Computed values

MnPtSb (F-43m) / DFT (PBE) / magnetization M: 1.34 μ_B/atom; vs experimental value: saturation moment per atom = 1.38 μB
WSe₂ (R3m) / DFT (PBE) / magnetization M: 0.00 μ_B/atom
NaVSb2 (P-6m2) / DFT (PBEsol) / magnetization M: 0.00 μ_B/atom
Rb₂O₇Cl (P2₁/m) / r2SCAN meta-GGA (remark: the magnetic order is undecided) / magnetization M: 0.00 μ_B/atom
Ta3MoB4 (Pmm2) / r2SCAN meta-GGA / magnetization M: 0.00 μ_B/atom
NaGe₂N₃ (Imm2) / r2SCAN meta-GGA / magnetization M: 0.00 μ_B/atom
Ta8Al (I4/mmm) / DFT (PBE) / magnetization M: 0.00 μ_B/atom
AuRbTe (Cmcm) / DFT (PBE) / magnetization M: 0.00 μ_B/atom
CaMgTl2 (Fm-3m) / r2SCAN meta-GGA / magnetization M: 0.00 μ_B/atom
Bi2Sc2Hf3S12 (C2/m) / r2SCAN+rVV10 / magnetization M: 0.00 μ_B/atom
Mo5Re2C5 (P-6m2) / r2SCAN meta-GGA / magnetization M: 0.00 μ_B/atom
NiMnS2 (R-3m) / r2SCAN meta-GGA / magnetization M: 1.25 μ_B/atom
Rh₇Ac₃Li₂ (R3m) / r2SCAN meta-GGA / magnetization M: 0.00 μ_B/atom
NbInOF₄ (C2) / r2SCAN+rVV10 / magnetization M: 0.00 μ_B/atom
vasilite (Pd₁₆S₇) / r2SCAN meta-GGA / magnetization M: 0.00 μ_B/atom
ordered Hg₀.₂Cd₀.₈ (P-3m1) / r2SCAN meta-GGA / magnetization M: 0.00 μ_B/atom
AlTh₃Si₃H₂ (P-62m) / r2SCAN meta-GGA / magnetization M: 0.00 μ_B/atom
Pu2MgB2 (P-3m1) / DFT (PBE) / magnetization M: 0.00 μ_B/atom
MgRbPS₄ (I222) / r2SCAN+rVV10 / magnetization M: 0.00 μ_B/atom
ScCaLiN₂ (P3m1) / r2SCAN+rVV10 / magnetization M: 0.00 μ_B/atom
half-Heusler CoZrAs / DFT (PBE) / magnetization M: 0.00 μ_B/atom
PbTiTeO6 (P312) / r2SCAN meta-GGA / magnetization M: 0.00 μ_B/atom
GaNiLa₂O₆ (P2₁/c) / r2SCAN+U / magnetization M: 0.10 μ_B/atom
PmMg4Zn2 (Fmmm) / r2SCAN meta-GGA (remark: 4f moments left out) / magnetization M: 0.00 μ_B/atom
GaInTe₅ (I-4) / r2SCAN+rVV10 / magnetization M: 0.00 μ_B/atom
AlTi₂ (P-6m2) / r2SCAN meta-GGA / magnetization M: 0.28 μ_B/atom
Bi₂LaO₄Br (P4/mmm) / r2SCAN+rVV10 / magnetization M: 0.00 μ_B/atom
LuTlF₆ (R-3) / r2SCAN meta-GGA / magnetization M: 0.00 μ_B/atom
YAsTe (Pnma) / DFT (PBE) / magnetization M: 0.00 μ_B/atom
GaCuCe (Pnma) / r2SCAN meta-GGA / magnetization M: 0.00 μ_B/atom
Si15C17 (I-43m) / r2SCAN meta-GGA / magnetization M: 0.00 μ_B/atom
TiAc₂Ge₂O₉ (I222) / r2SCAN meta-GGA / magnetization M: 0.00 μ_B/atom